DFT results

compound; symmetry; system; experiment; method; remark; result
sulvanite (Cu3VS4); -; -; optical gap 1.3 eV (at an unstated temperature, by infrared absorption); DD-RSH-CAM with spin-orbit coupling; -; calculated electronic band gap 2.64 eV
Al2BAs3; P3m1; -; -; PBEsol; without LO-TO splitting; highest optical phonon frequency at Γ 628 cm-1
CaNiC; No. 131; on the lattice of CaNiN; -; SOGGA; without LO-TO splitting; highest optical phonon frequency at Γ 944 cm-1
Ba2YAlSe5; No. 2; Zr(Y) defect; -; r2SCAN+rVV10 with HSE06 band edges; further charges may be stable; "zero-phonon line energy E_ZPL for capture of a hole by the defect with charge 0 1.91 eV; relaxation energy E_rel (hole capture, initial charge 0) 0.43 eV; average phonon energy for hole capture in charge state 0 21 meV; lower bound on the Huang–Rhys factor S for hole capture in charge state 0 20.0; classical hole capture barrier (q = 0) 1.27 eV; emission peak energy for radiative hole capture in charge state 0 1.48 eV"
ThFe2SiC; No. 63; -; -; r²SCAN; -; formation energy -0.43 eV/atom
I41/a SrZnF4(101) on Pnma MgB4(001); -; -; -; r2SCAN+rVV10 with HSE06 band edges; -; "VBM of SrZnF4 relative to MgB4 -5.53 eV; CBM of SrZnF4 relative to MgB4 1.45 eV"
ScSe2; No. 12; CB electrons; -; r2SCAN with spin–orbit coupling; The undoped crystal's own electrons and holes change the coefficient by 10 μV/K or more up to 10¹⁹ per cm³ at 600 K and up to 10¹⁹ at 900 K, and the second set's often at heavier doping and lower temperature too. Those values hang on the gap, and on giving electrons and holes the same relaxation time. r2SCAN usually makes a gap too narrow. HSE06 gives these bands a gap of 0.87 eV; "Seebeck coefficient S at T = 300 K and doping concentration 1e+18 cm⁻³ -480 μV/K; Seebeck coefficient S at T = 300 K and doping concentration 1e+19 cm⁻³ -285 μV/K; Seebeck coefficient S at T = 300 K and doping concentration 1e+20 cm⁻³ -116 μV/K; Seebeck coefficient S at T = 300 K and doping concentration 1e+21 cm⁻³ -33 μV/K"
Sm in contact with GaN(0001); -; -; -; r²SCAN; -; interfacial energy -2.09 J/m²
Cd8Se7S; No. 216; -; -; HSE06; -; "crystal density 5.41 g/cm^3; formation energy with respect to competing phases 4 meV per atom"
BaBiO(BO3); No. 62; at 300 K; -; r²SCAN; -; "50% thermal conductivity accumulation frequency 42 cm-1; 90% thermal conductivity accumulation frequency 169 cm-1"
La in place of Ni at the interface of NiSi(010) on Si(001); -; 1.69×10¹⁴ per cm²; -; HSE06; "another sort of site lies lower; a lone dopant may differ; an idealized interface; the same calculation in r2SCAN failed its lab check"; "energy at the Ni site in the second atomic layer of NiSi relative to the main interface site 0.00 eV; energy at the Si site in the second atomic layer of NiSi relative to the main interface site -0.05 eV; site energy when replacing nickel in the interior of NiSi, with the main interface site taken as zero 3.25 eV"
C4H10CaN2O5; No. 2; -; -; r2SCAN+rVV10 shifted to the HSE06 gap; -; "refractive index at 589 nm in a direction 51° from the b axis 1.57; principal refractive index at 589 nm (axis nearly normal to the ab plane) 1.62; refractive index n at 33° from [100] (λ = 589 nm) 1.68"
cesium lanthanum sulfate(10-2); No. 14; top layer O, then O, O and SO, from the bulk band edges; -; r²SCAN; -; valence band maximum below the vacuum level 7.79 eV
Sc4CO2N; No. 139; -; -; r²SCAN; -; "450 nm reflectance 26 %; 550 nm reflectance 24 %; 633 nm reflectance 22 %; 650 nm reflectance 21 %"
V6NiPd; Pm-3; -; -; r²SCAN; -; "V–V nearest-neighbor distance 2.31 Å; minimum V–Ni interatomic distance 2.63 Å; minimum V–Pd interatomic distance 2.65 Å"
NdPa4O10; R-3m; (01-15) surface; -; r²SCAN; -; electron work function 2.88 eV
FeRhCo2; No. 123; -; -; TPSS; -; net magnetization 1.73 μB per atom
CuScSnTe2Se; No. 63; -; -; r2SCAN shifted to the HSE06 gap; -; "long-wavelength limit of the optical refractive index n_∞ 3.95; high-frequency dielectric constant 15.6; refractive index at 589 nm 5.75; zero-frequency electronic birefringence Δn(0) 0.063; birefringence Δn at 589 nm 0.622; photon energy hν at the 1 per micron onset of direct absorption 1.73 eV"
Ag2AuAlF6; No. 12; -; -; r2SCAN with spin–orbit coupling; -; "S (undoped, highest-σ direction, 900 K) -931 μV/K; Seebeck coeff. (intrinsic, 2nd most conductive direction, 900 K) -748 μV/K; intrinsic Seebeck coefficient along the least conductive principal axis at 900 K -44 μV/K"
PtSnS; No. 29; -; PtSnS (orthorhombic): density 10.06 g/cm³ (X-ray density); r²SCAN; -; "ΔE_hull 0.0 meV per atom; atomisation energy per atom 4.63 eV/atom; crystal density 9.82 g/cm^3; formation energy with SOC -0.644 eV/atom"
PdTiO4; No. 109; Ni(Ti) defect; -; r2SCAN with HSE06 band edges; further charges may be stable; "number of unpaired electrons (q = 0) 0.00; number of unpaired electrons (q = -2) 2"
Bi2(SeO3)2(SeO4); No. 15; -; -; r2SCAN shifted to the HSE06 gap with spin–orbit coupling; -; "long-wavelength limit of the optical refractive index n_∞ 2.03; high-frequency dielectric constant 4.11; refractive index at 589 nm 2.08; zero-frequency electronic birefringence Δn(0) 0.125; birefringence Δn at 589 nm 0.135; Abbe number 26"
HgBeC4N4S4; I-4; -; -; HSE06; -; conduction-band effective mass 2.35 mₑ
V5Al2(100); No. 12; 9.1 Å film; -; r²SCAN; -; "average distance from each atom to its closest neighbor 2.507 Å; vertical distance between the film's topmost and bottommost nuclei 7.865 Å; shortest interatomic distance 2.427 Å"
Y2CuGe4; No. 38; -; -; r²SCAN; -; "Y 4d orbital occupancy per atom 2.2; centroid of the occupied Y 4d PDOS (E_F = 0) -2.70 eV; Cu 3d orbital occupancy per atom 9.7; centroid of the occupied Cu 3d PDOS (E_F = 0) -4.00 eV; Ge 4s orbital occupancy per atom 1.4; centroid of the occupied Ge 4s PDOS (E_F = 0) -8.77 eV"
C8H14O4; No. 1; -; -; r2SCAN+rVV10; -; "elastic constant C45 0.4 GPa; elastic constant C46 0.1 GPa; elastic constant C56 1.8 GPa"
Er4Sb3; No. 220; -; -; r2SCAN+rVV10; -; "lightness in the CIE L*a*b* color space 66; CIELAB a* 7; CIE 1976 b* coordinate -3; CIELAB chroma C* 8"
WCo7; Fm-3m; -; -; optB88-vdW; -; net magnetization 0.94 μB per atom
AlFBrI; No. 160; on the lattice of ScFBrI; -; SevenNet-l3i5+D3(BJ) (machine-learned potential); -; lowest optical phonon frequency at Γ (imaginary shown as negative) -226.7 cm-1
ScIr in contact with InGaAs2(001); -; -; -; r2SCAN with HSE06 band edges; this method failed its lab check; "n-type SBH -0.17 eV; p-type SBH 0.69 eV"
Ba5Nb2O10; Cmc21; -; -; HSE06; -; calculated electronic band gap 4.17 eV
Nd2BiO2; No. 139; -; -; PBEsol; -; "modulus of elasticity in shear 34 GPa; modulus of elasticity in tension 89 GPa"